Sn2O3 in C2/m, holes by r²SCAN+SOC => largest ratio of power factor to scattering time at room temperature 19 ×10¹⁰ W/(m K² s), largest ratio of power factor to scattering time at 600 K 37 ×10¹⁰ W/(m K² s), largest ratio of power factor to scattering time at 900 K 48 ×10¹⁰ W/(m K² s)
Ba3SrCu2 in C2/m by r²SCAN+rVV10 => average partial charge on barium by Bader partitioning 0.57 e, average partial charge on strontium by Bader partitioning 0.54 e, average partial charge on copper by Bader partitioning -1.13 e
tetragonal Sc₄TaRh₅ in P4/mmm, neutral Rh-site vacancy (VRh), 2h site at (0.5, 0.5, 0.09), Rh-rich conditions by r²SCAN => ΔE_f without atomic relaxation 2.14 eV, total magnetic moment change ΔM 0.0 μ_B
C20H17ClN2O4 in P1 by r²SCAN+rVV10 => chlorine electric field gradient (V_zz) 0.87 ×10²¹ V/m², η of the EFG at Cl 0.14, abs(C_Q) for Cl 1.73 MHz, highest nuclear quadrupole resonance frequency of chlorine 0.866 MHz
tetragonal In₅P₂As₃ in I-4m2 by GGA-PBEsol (remark: without LO-TO splitting) => highest phonon wavenumber at q = 0 (without LO–TO splitting) 309 1/cm
triclinic K₂NpPuBr₈ in P-1 by r²SCAN+U => local magnetic moment on Np 3.76 μ_B, local magnetic moment on Pu 4.80 μ_B
Ti3AlC in Pm-3m, Ga substituting for Al, 1 in 8 by r²SCAN => cell parameter a 4.164 Å, mean distance between the dopant and its 12 nearest neighbours 2.935 Å, atomic volume change ΔΩ/Ω_0 -0.190 %
triclinic CsNa₃U₄Mo₂O₂₀ in P-1 by r²SCAN => average electron effective mass 47.00 m_e
tetragonal Ti₂NiIr₂CuAl₂ in P-4m2, 193Ir Mössbauer resonance by r²SCAN => site-averaged isomer shift δ_IS (rel. to Ir metal) 1.43 mm/s
hexagonal CaAgP in P-62m, Ca self-interstitial (Caᵢ) by HSE (remark: further charges may be stable) => (2+/1+) defect level above the top of the valence band 0.13 eV, (2+/1+) defect level below the bottom of the conduction band 0.03 eV, (1+/0) defect level above the top of the valence band 0.15 eV, (1+/0) defect level below the bottom of the conduction band 0.00 eV
AlB2-type YSi₂ by r²SCAN => average volume per atom 19.1 Å^3/atom; vs experiment: volume = 17.71 Å³/atom (diffraction)
cubic Ti₆ZnGa in Pm-3 by rVV10 => DOS within ~0.2 eV of E_F 0.870 states/eV per atom
tetragonal MnFe₄ in I4/m by r²SCAN (remark: metallic, and in good metals electrons carry most of the heat) => ratio of bulk to shear moduli (K/G) 2.30, longitudinal sound velocity v_L 5.58 km s⁻¹, transverse sound velocity 2.93 km s⁻¹, mean acoustic wave velocity 3.27 km s⁻¹, T_D 421 K, lower limit of lattice thermal conductivity 1.2 W m-1 K-1
monoclinic CuNbO₃ in C2/m, under uniaxial strain of +4.5% in the [100] direction by HSE => average volume per atom 14.3 Å^3/atom; vs experiment: unstrained CuNbO3 (C2/m): volume = 13.54 Å³/atom (diffraction)
tetragonal Sc₂CoAl₄Ge₂ in I4/mmm by r²SCAN => ω_p (E ∥ a) 3.5 eV, ħω_p,c 1.9 eV
Al2SiO5 in Pnnm, interstitial Si by r²SCAN with HSE06 band edges => no. of unpaired e⁻ (charge -3) 1
A15 Zr₃Au by r²SCAN => mean coefficient of linear thermal expansion at 1000 K 9.4 ×10⁻⁶ K⁻¹, mean coefficient of linear thermal expansion at 1300 K 9.5 ×10⁻⁶ K⁻¹
orthorhombic Sc₆MgIr₅ in Immm by r²SCAN => imaginary part of the dielectric constant due to interband transitions at 0.5 eV 44, imaginary part of the dielectric constant due to interband transitions at 0.75 eV 52, imaginary part of the dielectric constant due to interband transitions at 1 eV 83, imaginary part of the dielectric constant due to interband transitions at 1.25 eV 49, imaginary part of the dielectric constant due to interband transitions at 1.5 eV 25, imaginary part of the dielectric constant due to interband transitions at 2 eV 11
α-KHF2 in I4/mcm, interstitial Cu by DD-RSH-CAM (remark: further charges may be stable) => (3+/2+) defect level above the top of the valence band 0.78 eV, (3+/2+) defect level below the bottom of the conduction band 13.25 eV, (2+/1+) defect level above the top of the valence band 8.28 eV, (2+/1+) defect level below the bottom of the conduction band 5.75 eV, (1+/0) defect level above the top of the valence band 10.83 eV, (1+/0) defect level below the bottom of the conduction band 3.20 eV
tetragonal CuMg₁₄AlO₁₆ in P4/mmm, T/K = 600 by r²SCAN => third-order force as a percentage of the second-order force for classical thermal displacements 18, % of heat-carrying phonon scattering from 4ph processes 22
Sr2B5O9Cl in Pnn2 by r²SCAN => ratio of bulk to shear moduli (K/G) 1.47, longitudinal sound velocity v_L 6.63 km s⁻¹, transverse sound velocity 3.96 km s⁻¹, mean acoustic wave velocity 4.38 km s⁻¹, T_D 564 K, lower limit of lattice thermal conductivity 1.5 W m-1 K-1
monoclinic FePS(100) surface in P2₁/c, terminated by S over Fe, from the bulk band edges by HSE => CBM depth below vacuum 5.30 eV
trigonal Cd₆Zn₂Se₅Te₃ in P3m1 by N12 (remark: doubtful: it includes the strain energy of another functional's geometry) => heat of formation -0.46 eV per atom
trigonal Mo₂SeS₃ in P3m1 by r²SCAN and r²SCAN+rVV10 (remark: signs depend on the cell's orientation) => Pockels coefficient r33 -2.75 pm/V, Pockels coefficient r51 -0.16 pm/V, Pockels coefficient r22 0.10 pm/V, Pockels coefficient r13 -0.08 pm/V